First-principles data

When NdMnSbO (space group P4/nmm) (at T = 600 K) is calculated with r²SCAN, the lattice thermal conductivity along the a axis within a single 100 nm grain is 2.9 W/(m·K), the κL along b in a single 100 nm grain is 2.9 W/(m·K) and the single-grain lattice thermal conductivity κl (c axis, 100 nm grain) is 0.99 W/(m·K). We ran r²SCAN+U shifted to the HSE06 gap on Sr2CeCrO6 (space group P21/c) and found that its refractive index at 589 nm for light polarized at 7° to a is 2.28, its refractive index at 589 nm for light polarized along b is 2.31 and its refractive index n for 589 nm light polarised almost normal to the a–b plane is 2.41. When Y3GaN2 (space group P6_3/mmc) is calculated with r²SCAN, the unscreened free-carrier plasma energy ħω_p is 3.70 eV, the minimum unscreened plasma energy over polarizations is 1.24 eV, the lowest plasmon excitation energy is 13.00 eV, the plasmonic figure of merit −ε′/ε″ at 633 nm is 0.30, the solar absorptance at zero transmittance is 53 % and the light transmittance τv of a 10 nm layer is 49 %. When Lu3Au3Bi2Sb2 (space group I2_13) (temperature: 600, bands: hse06, carriers: holes, doping: 19) is calculated with r²SCAN's bands fitted to HSE06's (with spin-orbit coupling), the input bandgap (HSE06+SOC) is 0.53 eV. When terbium disulfide (space group P2_1/c) is calculated with HSE06, the thermopower of the undoped material at 600 K assuming DOS-proportional scattering is -755 uV/K and the thermopower of the undoped material at 900 K assuming DOS-proportional scattering is -496 uV/K. When LuCuSi (space group P6_3mc) ((0001)-plane biaxial strain: +1%) is calculated with r²SCAN, the lowest optical-branch frequency at the BZ center (negative for an imaginary mode) is 103.6 cm^-1. When the (10-1) surface of SrVF6 (space group P-1) (terminated by F over F and F, from the bulk band edges) is calculated with r²SCAN+U, the conduction band minimum below the vacuum level is 5.93 eV. When TbBi2O4Br (space group P4/mmm) is calculated with r²SCAN, the valence-band hole effective mass within the ab plane is 1.1 mₑ and the effective hole mass along the crystallographic c axis is 0.93 mₑ. When Y2Ni2Au (space group P4/mbm) is calculated with r²SCAN, the (ρλ)_max (worst transport axis) is 13.4 ×10⁻¹⁶ Ω m². When rock-salt silver chloride is calculated with PET-OMAD-S (machine-learned potential), the volume is 20.2 Å^3/atom. Measurements on it find a volume of 21.33 Å³/atom (diffraction). When amorphous Co71P22Zr7 is calculated with r²SCAN (remark: a learned potential made the glass), the ρ is 7.860 g/cm3 and the energy of formation ΔEf is -0.252 eV/atom. We ran r²SCAN+rVV10 on Ba3BiAs4 (space group Immm) and found that its calculated fundamental gap including spin–orbit effects is 0.00 eV. When Cu3Nb2N3S (space group P6_3/mmc) is calculated with r²SCAN+rVV10, the volume is 12.6 Å^3/atom. When KCu2IBrCl (space group P2_1/m) is calculated with r²SCAN+rVV10, the energy above hull (E_hull) is 8 meV/atom, the cohesive energy Ec is 3.18 eV/atom, the mass density is 4.40 g/cm3 and the ΔHf (incl. SOC) is -0.932 eV/atom. We ran r²SCAN on BaMgPtAg (space group R3m) and found that its ε2^inter(3 eV) is 9.5 and its ε2^inter(5 eV) is 3.5. We ran PBE+D3 on tantalum(V) nitride (space group Cmcm) (remark: without LO-TO splitting) and found that its highest phonon wavenumber at q = 0 (without LO–TO splitting) is 885 cm^-1. As measured, Ta3N5 (orthorhombic Ta3N5, Cmcm) has a highest zone-centre phonon of 910 cm⁻¹ (film, 300 K, Raman spectroscopy).